{"compound": "L10 AuCu", "space_group": "P4/mmm", "system": "In substituting for Au, 1 in 16", "method": "r2SCAN meta-GGA", "lattice constant a [Å]": 2.927, "lattice constant c [Å]": 3.410, "mean distance from the doped site to its 12 nearest neighbours [Å]": 2.786, "change in volume per atom [%]": 0.596}
{"compound": "alpha-Sr2VO4", "space_group": "I4/mmm", "method": "r2SCAN meta-GGA", "lattice constant a [Å]": 3.795, "lattice constant c [Å]": 12.70, "observed": "a = 3.834, c = 12.587 Å (K2NiF4 type, 200 K, neutron powder diffraction)"}
{"compound": "rock-salt tantalum monocarbide", "method": "HSE06 hybrid DFT", "lattice constant a [Å]": 4.449, "observed": "a = 4.455 Å (B1 (NaCl), MC_x)"}
{"compound": "K3NaSn3Se8", "space_group": "P4/nbm", "method": "SCAN", "lattice constant a [Å]": 8.188, "lattice constant c [Å]": 13.733}
{"compound": "Ca5Ag2Al", "space_group": "Fmmm", "system": "germanium at the aluminum position (GeAl), 1/4 substitution", "method": "r2SCAN meta-GGA", "lattice constant a [Å]": 11.26, "lattice constant b [Å]": 11.29, "lattice constant c [Å]": 14.87, "mean distance from the doped site to its 10 nearest neighbours [Å]": 3.375, "change in volume per atom [%]": -1.008}
{"compound": "YRuGeSi2", "space_group": "Fmm2", "method": "r2SCAN meta-GGA", "lattice constant a [Å]": 5.904, "lattice constant b [Å]": 5.907, "lattice constant c [Å]": 10.08, "density [g/cm³]": 6.024, "mean distance to the nearest neighbour [Å]": 2.477, "mean distance from Y to its 17 nearest neighbours [Å]": 3.252}
{"compound": "CsLu7Se11", "space_group": "Cmce", "method": "DFT (PBEsol)", "lattice constant a [Å]": 15.792, "lattice constant b [Å]": 13.763, "lattice constant c [Å]": 19.408, "observed": "a = 15.849, b = 13.858, c = 19.509 Å (293 K, diffraction, on the paper's own axes)"}
{"compound": "LiBa2ReN4", "space_group": "P21/m", "system": "lutetium at the barium position (LuBa) (4-fold site), 1/8 substitution", "method": "r2SCAN meta-GGA", "lattice constant a [Å]": 6.465, "lattice constant b [Å]": 5.989, "lattice constant c [Å]": 7.299, "mean distance from the doped site to its 4 nearest neighbours [Å]": 2.381, "change in volume per atom [%]": -3.293}
{"compound": "NbMoSe2Te2", "space_group": "P-6m2", "system": "chlorine at the tellurium position (ClTe), 1/8 substitution", "method": "r2SCAN+rVV10", "lattice constant a [Å]": 3.479, "lattice constant c [Å]": 13.29, "mean distance from the doped site to its 3 nearest neighbours [Å]": 2.483, "change in volume per atom [%]": -2.748}
{"compound": "monoclinic dibarium titanate", "method": "BEEF-vdW", "lattice constant a [Å]": 6.237, "lattice constant b [Å]": 7.766, "lattice constant c [Å]": 12.033, "cell angle β [degrees]": 117.55}
{"compound": "Nb4Mn4As7", "space_group": "Fmm2", "method": "DFT (PBE)", "lattice constant a [Å]": 5.176, "lattice constant b [Å]": 18.76, "lattice constant c [Å]": 18.62}
{"compound": "LaPd4Zn", "space_group": "Cmmm", "method": "r2SCAN meta-GGA", "lattice constant a [Å]": 5.548, "lattice constant b [Å]": 8.779, "lattice constant c [Å]": 4.467, "density [g/cm³]": 9.617, "mean distance to the nearest neighbour [Å]": 2.675, "shortest distance from Pd to another atom [Å]": 2.596}
{"compound": "Rb2YScSe4", "space_group": "P2/m", "method": "HSE06 hybrid DFT", "lattice constant a [Å]": 7.143, "lattice constant b [Å]": 4.124, "lattice constant c [Å]": 8.274, "density [g/cm³]": 4.415, "mean distance to the nearest neighbour [Å]": 2.943, "β of the conventional cell [°]": 106.7}
{"compound": "TmIn3", "space_group": "Pm-3m", "method": "DFT (PBEsol)", "lattice constant a [Å]": 4.532, "observed": "a = 4.561 Å (diffraction)"}
{"compound": "LaB6", "space_group": "Pm-3m", "method": "DFT (PBE)", "lattice constant a [Å]": 4.153, "observed": "a = 4.157 Å (cubic hexaboride, 300 K, powder XRD)"}
{"compound": "Rh2Ni2Mg3In", "space_group": "Fmmm", "method": "r2SCAN meta-GGA", "lattice constant a [Å]": 6.256, "lattice constant b [Å]": 8.580, "lattice constant c [Å]": 8.709, "density [g/cm³]": 7.260, "mean distance to the nearest neighbour [Å]": 2.655, "shortest distance from Rh to its first shell of neighbours [Å]": 2.655}
{"compound": "pyrochlore bismuth iridate", "method": "r2SCAN meta-GGA", "lattice constant a [Å]": 10.36, "density [g/cm³]": 10.92, "mean distance to the nearest neighbour [Å]": 2.079, "observed": "a = 10.331 Å (pyrochlore, powder, X-ray diffraction)"}
{"compound": "BaNd2ZnO5", "space_group": "I4/mcm", "method": "r2SCAN0", "lattice constant a [Å]": 6.746, "lattice constant c [Å]": 11.504, "observed": "a = 6.747, c = 11.537 Å"}
{"compound": "Ca3ZrSi2O9", "space_group": "P21/c", "method": "PBE0", "lattice constant a [Å]": 7.376, "lattice constant b [Å]": 10.201, "lattice constant c [Å]": 10.433, "cell angle β [degrees]": 91.16}
{"compound": "CoGa3", "space_group": "P42/mnm", "method": "LAK", "lattice constant a [Å]": 6.310, "lattice constant c [Å]": 6.604, "observed": "a = 6.26, c = 6.48 Å (CoGa3 type, tP16)"}
{"compound": "Sn3Ge3S2Te4", "space_group": "Cm", "system": "antimony at the tellurium position (SbTe) (next to 5 Ge and 1 Sn), 12.5% Sb doping", "method": "DFT (PBEsol)", "lattice constant a [Å]": 22.14, "lattice constant b [Å]": 4.241, "lattice constant c [Å]": 7.236, "mean distance from the doped site to its 6 nearest neighbours [Å]": 2.922, "change in volume per atom [%]": 0.351}
{"compound": "Mg2BeZn2Te5", "space_group": "I-4m2", "system": "-0.8% [110] uniaxial strain", "method": "HSE06 hybrid DFT", "remark": "doubtful: the cell may not be fully relaxed", "lattice constant a [Å]": 4.310, "lattice constant c [Å]": 31.40, "density [g/cm³]": 4.707, "mean distance to the nearest neighbour [Å]": 2.643, "shortest distance from Be to its first shell of neighbours [Å]": 2.516, "longest distance from Be to its first shell of neighbours [Å]": 2.516}
{"compound": "sodium aurate", "space_group": "Cmcm", "system": "+1% [010] uniaxial strain", "method": "DFT (PBEsol)", "lattice constant a [Å]": 3.580, "lattice constant b [Å]": 11.34, "lattice constant c [Å]": 5.876, "density [g/cm³]": 7.018, "mean distance to the nearest neighbour [Å]": 2.101, "shortest distance from Au to its first shell of neighbours [Å]": 2.002}
{"compound": "WIr5", "space_group": "Amm2", "system": "-2.4% (100) biaxial strain", "method": "r2SCAN meta-GGA", "lattice constant a [Å]": 4.472, "lattice constant b [Å]": 2.692, "lattice constant c [Å]": 14.01, "density [g/cm³]": 22.55, "mean distance to the nearest neighbour [Å]": 2.679, "shortest distance from W to its first shell of neighbours [Å]": 2.662}